[r2SCAN+U] SrMnAsO₆ (P312): C11 = 228 GPa, C12 = 129 GPa, C13 = 60.8 GPa, C33 = 139 GPa, C44 = 44.1 GPa, C15 = 24.7 GPa
[DFT-r2SCAN] Ag₃Sn₂Si₃P₆ (I4̄3m): C11 = 110 GPa, C12 = 59.4 GPa, C44 = 52.2 GPa
[DFT-r2SCAN] RbNdW₂O₈ (C2/c): single-axis rms displacement u_rms (Rb, 298 K) = 0.111 Å, single-axis rms displacement u_rms (Nd, 298 K) = 0.068 Å, single-axis rms displacement u_rms (W, 298 K) = 0.065 Å, single-axis rms displacement u_rms (O, 298 K) = 0.090 Å
[DFT-HSE06] HfZrO₄ (HZO) (Pc), complex of a Ga substitutional on Hf and a W substitutional on Hf (Ga_Hf–W_Hf), ordered alloy (remark: some electrons of Ga_Hf–W_Hf(-4) may be the host's own; a level of Ga_Hf–W_Hf may be missing): metastable trap level E_t − E_v (3−/4−) = 5.08 eV, metastable trap depth E_c − E_t (3−/4−) = 0.50 eV, metastable trap level E_t − E_v (4−/5−) = 5.56 eV, metastable trap depth E_c − E_t (4−/5−) = 0.02 eV
[Boltzmann equation in r2SCAN] NiAs-type vanadium monotelluride, temperature: 300: average relative linewidth ⟨Γ/ω⟩ at 300 K from the r2SCAN phonon Boltzmann equation = 0.68 %, Wigner coherence term as a fraction of the total lattice thermal conductivity at 300 K (r2SCAN, Boltzmann transport) = 0.71 %
[r2SCAN+rVV10] RbLaSe2 (R-3m) (remark: without LO-TO splitting): maximum zone-center phonon frequency (no LO-TO splitting) = 167 cm-1
[r2SCAN+U] Ba3MnSb2O9 (P-3m1): V/N = 14 Å^3/atom
[DFT-r2SCAN] Sr₂Ag₃Ga₅ (P4̄m2): enthalpy of formation = -0.3 eV atom⁻¹
[TM] Hf2PtSe3Te3 (Cm) (remark: doubtful: it includes the strain energy of another functional's geometry): enthalpy of formation = -0.8 eV atom⁻¹
[DFT-r2SCAN] LaRh₂IrAl₄ (R3̄m): B_0 = 119 GPa
[DFT-r2SCAN] LiAc₂TaS₆ (R3̄): highest NQR transition frequency for Ta = 72.4 MHz, main component V_zz of the EFG tensor at S = 2.39 ×10²¹ V/m², electric field gradient asymmetry η at the sulfur nucleus = 0.72, unsigned quadrupole coupling constant (QCC) of S = 4.02 MHz, highest NQR transition frequency for S = 2.18 MHz
[r2SCAN with HSE06 band edges] BaZn(BO3)F (P-6), B vacancy (remark: further charges may be stable): trap level E_t − E_v (2+/+) = 1.08 eV, trap depth E_c − E_t (2+/+) = 4.39 eV, trap level E_t − E_v (+/0) = 2.75 eV, trap depth E_c − E_t (+/0) = 2.72 eV, trap level E_t − E_v (0/−) = 2.80 eV, trap depth E_c − E_t (0/−) = 2.67 eV
[DFT-r2SCAN] Pd₄Pt₃Ga (C2/m): V/N = 15 Å^3/atom
[CAM-B3LYP+SOC] In₄AsSb₃ (I4̄2m): V/N = 33 Å^3/atom
[DFT-PBEsol] SrLa₂Te₂F₄ (I4/mmm), under uniaxial strain of +2% in the [001] direction: hole effective mass m_h* harmonically averaged over directions = 0.414 m0, E_strain = 1.616 meV atom⁻¹, uniaxial stress (tension positive) = 1.364 GPa
[DFT-r2SCAN] Ca₄TbO(BO₃)₃ (terbium calcium oxyborate) (Cm), temp. 300 K: κ_L along a = 1.4 W m⁻¹ K⁻¹, κ_L,b = 1.3 W m⁻¹ K⁻¹, κ_lat (c axis) = 1.8 W m⁻¹ K⁻¹
[r2SCAN+rVV10] Y3Se4 (Pm-3m): B_0 = 76 GPa
[r2SCAN+rVV10] Cs₂(N₃)Cl (P4/mbm): V/N = 25 Å^3/atom
[DFT-HSE06] K3P6N11 (P4132), S on N's site, site 12d at 0.12 0.2 0.45: trap level E_t − E_v (+/−) = 3.50 eV, trap depth E_c − E_t (+/−) = 1.90 eV, trap level E_t − E_v (−/3−) = 4.53 eV, trap depth E_c − E_t (−/3−) = 0.86 eV
[r2SCAN+rVV10] La₂YIn₃Te₆ (C2/m): convex hull distance ΔE_hull = 84 meV atom⁻¹, cohesive energy = 4.17 eV atom⁻¹, theoretical density = 5.77 g/cc, formation energy with SOC = -1.180 eV atom⁻¹
[DFT-HSE06] PaOsPO (P4/nmm): calculated direct band gap = 0.58 eV, calculated band gap in the presence of spin-orbit coupling = 0.35 eV, calculated spin-orbit-corrected direct band-gap energy = 0.38 eV
[r2SCAN+rVV10 with HSE06 band edges] P63/mmc ZrNi3(0001) on P-6m2 InSe(0001) (remark: this method failed a lab check: a barrier's change between two metals on one substrate): Schottky barrier height for electrons = 0.326 eV, Schottky barrier height for holes = 0.776 eV
[DFT-r2SCAN] Li3AsO4 (Pmn21): enthalpy of formation = -2.1 eV atom⁻¹; vs measured: formation enthalpy = -1702 kJ/mol (298 K, Barin's thermochemical tables)
[DFT-r2SCAN] Co₃PtAl₄ (P4/mmm): ω_p = 4.38 eV, RMS Fermi velocity = 6.19 ×10⁵ m/s, resistivity–mean free path product (ρλ) = 16.9 ×10⁻¹⁶ Ω m², minimum plasma frequency = 4.35 eV, largest principal plasma frequency = 4.43 eV, ρλ product along the best axis = 16.6 ×10⁻¹⁶ Ω m²
[DFT-r2SCAN] orthorhombic perovskite potassium cadmium fluoride, (001) slab, 2 F termination above F: mean tensile surface stress (τ_11 + τ_22)/2 = 0.5 N/m
[DFT-r2SCAN] Mg2Cu6Al5 (Pm-3): 3d-projected local density of states at the Fermi level per eV per copper atom = 0.064, 3p-projected local density of states at the Fermi level per eV per aluminum atom = 0.29
[r2SCAN+rVV10] As₂Se₂S (C2/m): B_0 = 22 GPa
[r2SCAN+U] Ba2CoInO5 (P21), at 300 K: lattice thermal conductivity along the a axis within a single 100 nm grain = 3.5 W m⁻¹ K⁻¹, intragrain lattice thermal conductivity along b for a grain size of 100 nm = 1.5 W m⁻¹ K⁻¹, grain-interior phonon thermal conductivity parallel to c at 100 nm grain size = 1.3 W m⁻¹ K⁻¹
[r2SCAN+rVV10] La₄IrTe₂Se (P2/m): B_0 = 63 GPa
[AM05] RuPt (P4/mmm): lowest zone-centre optic mode frequency (negative when imaginary) = 163.7 cm-1
[DFT-HSE06] CsOH·2H₂O (Pca2₁): calculated direct band gap = 6.45 eV, calculated band gap in the presence of spin-orbit coupling = 6.43 eV
[r2SCAN+rVV10] NiSbO₂Cl (P2₁/m), 121Sb Mössbauer spectrum: Sb IS vs. InSb = -5.72 mm/s, Mössbauer quadrupole coupling of antimony = 13.86 mm/s, main component V_zz of the EFG tensor at Sb = -31.6 ×10²¹ V/m², electric field gradient asymmetry η at the antimony nucleus = 0.31